Formula & Space group & Case & Method & Remark & Result & experimental value \\
\hline
Ni3ZnC & Pm-3m & Cu substituting for Zn, 1 in 8 & HSE06 & - & mean density of states in a window of roughly ±0.4 eV centred on EF 0.475 states/eV per atom & - \\
Mg2Zr4In9Pb & P1 & far pair & PBEsol & - & mean density of states in a window of roughly ±0.4 eV centred on EF 0.491 states/eV per atom; defect pairing energy (negative when pairing is favourable) -0.069 eV & - \\
tetragonal VNi & P4/nmm & - & r2SCAN & - & mean density of states in a window of roughly ±0.4 eV centred on EF 0.867 states/eV per atom; max. Γ phonon freq. (computed cell) 320.1 cm-1 & - \\
Ni4BC & P-3m1 & 2 + 2 superlattice & PBEsol & - & mean density of states in a window of roughly ±0.4 eV centred on EF 0.476 states/eV per atom & - \\
tetragonal HfZr4Zn3 & P4/mmm & W at the Zr position (next to 4 Hf, 4 Zn and 4 Zr), 1 in every 16 substituted & PBEsol & - & mean density of states in a window of roughly ±0.4 eV centred on EF 0.824 states/eV per atom & - \\
copper aluminate spinel & - & +0.5% axial strain in the [001] direction & MVS & - & mean density of states in a window of roughly ±0.4 eV centred on EF 0.417 states/eV per atom; spin polarisation of the electronic states near the Fermi level -99.39 %; maximum local spin moment 0.673 μB & - \\
tetragonal MnPd8 & I4/mmm & ↑↓↑↓ spin stacking of (101) planes & HSE12s & - & mean density of states in a window of roughly ±0.4 eV centred on EF 0.475 states/eV per atom; spin polarisation of the electronic states near the Fermi level -57.31 %; maximum local spin moment 4.628 μB & - \\
orthorhombic Hf2TiO5 & Cmc21 & - & PBEsol & - & mean density of states in a window of roughly ±0.4 eV centred on EF 0.385 states/eV per atom; spin polarisation of the electronic states near the Fermi level 40.96 %; maximum local spin moment 1.109 μB & - \\
monoclinic Ni3GeS2Se2 & C2 & Au at the Ni position (site 2 of 2), 1 in every 12 substituted & HSE06 & - & mean density of states in a window of roughly ±0.4 eV centred on EF 0.538 states/eV per atom & - \\
Mg4Pd9AuP4 & Cm & far pair & HSEsol & - & mean density of states in a window of roughly ±0.4 eV centred on EF 0.191 states/eV per atom & - \\
FeRh2In & R-3m & +2% biaxial strain in the (0001) plane & PBEsol & not the ground state & mean density of states in a window of roughly ±0.4 eV centred on EF 0.931 states/eV per atom; max. Γ phonon freq. (computed cell) 215.1 cm-1; maximum local spin moment 3.329 μB; total energy per atom referenced to zero strain 11.98 meV/atom; avg. in-plane stress (+ = tension) 6.405 GPa & - \\
cubic MnGa4 & Im-3m & +2% (001) biaxial strain & r2SCAN+rVV10 & - & mean density of states in a window of roughly ±0.4 eV centred on EF 0.252 states/eV per atom; maximum local spin moment 2.068 μB; total energy per atom referenced to zero strain 7.586 meV/atom; avg. in-plane stress (+ = tension) 3.452 GPa & unstrained MnGa4 (cubic PtHg4 type, Im-3m): ordered moment = 0.8 μB (for Mn, 1.5 K, neutron powder diffraction) \\
CaNiSi3 & I4mm & neutral Ni vacancy, 25-atom cell & HSE06 & - & mean density of states in a window of roughly ±0.4 eV centred on EF 0.247 states/eV per atom & - \\
trigonal Mn2NiPt9 & P-3m1 & +0.8% (0001) biaxial strain & HSE06 & - & mean density of states in a window of roughly ±0.4 eV centred on EF 0.585 states/eV per atom; spin polarisation of the electronic states near the Fermi level -6.95 %; maximum local spin moment 4.370 μB & - \\
tetragonal Pd5Ag & P4/mmm & - & HSE03 & - & mean density of states in a window of roughly ±0.4 eV centred on EF 1.073 states/eV per atom & - \\
trigonal Zr6PdSn2 & P31m & - & HISS & - & mean density of states in a window of roughly ±0.4 eV centred on EF 0.627 states/eV per atom & - \\
tetragonal Ca2Au3InAl4 & P-4m2 & neutral In-on-Au antisite defect (5-fold site), periodic cell with 30 atoms & optB88-vdW & - & mean density of states in a window of roughly ±0.4 eV centred on EF 0.405 states/eV per atom & - \\
NpAl4 & C2/c & - & BEEF-vdW & not the ground state & mean density of states in a window of roughly ±0.4 eV centred on EF 1.191 states/eV per atom; spin polarisation of the electronic states near the Fermi level 63.78 %; maximum local spin moment 3.756 μB & - \\
AlB2-type vanadium diboride & P6/mmm & Ga at the B position, 1 in every 16 substituted & HSE06 & - & mean density of states in a window of roughly ±0.4 eV centred on EF 0.289 states/eV per atom & - \\
tetragonal ordered Y3Zn0.5Cd0.5N & P4/mmm & superlattice, 1/1 stacking & TPSS & - & mean density of states in a window of roughly ±0.4 eV centred on EF 0.936 states/eV per atom & - \\
L12 Pt3Sn & Pm-3m & Ga substituting for Sn, 1 in 8 & r2SCAN & - & mean density of states in a window of roughly ±0.4 eV centred on EF 0.353 states/eV per atom & - \\
monoclinic scandium digermanide & C2/c & Hf at the Sc position, 1 in every 10 substituted & optB88-vdW & - & mean density of states in a window of roughly ±0.4 eV centred on EF 0.392 states/eV per atom & - \\
triclinic Ir2RhS8 & P-1 & - & LDA & - & mean density of states in a window of roughly ±0.4 eV centred on EF 0.348 states/eV per atom & - \\
iridium & - & - & WC & - & mean density of states in a window of roughly ±0.4 eV centred on EF 0.934 states/eV per atom & - \\